Reported measurements

## Th3Si2 (tetragonal, P4/mbm, Z = 2)
Experimental results
unit cell volume: 255 Å³, or 25.50 Å³ per atom

## C7H7CoNO6 (C2/c, 88 atoms per cell, 293 K, diffraction)
Experimental results
unit cell volume: 843.3 Å³, or 9.58 Å³ per atom

## NH4ReO4 (scheelite, I41/a, Z = 4)
Experimental results
unit cell volume: 446.1 Å³, or 11.15 Å³ per atom

## ThO2 (C1 (fluorite or antifluorite type), Fm-3m, 12 atoms per cell)
Experimental results
unit cell volume: 173.7 Å³, or 14.48 Å³ per atom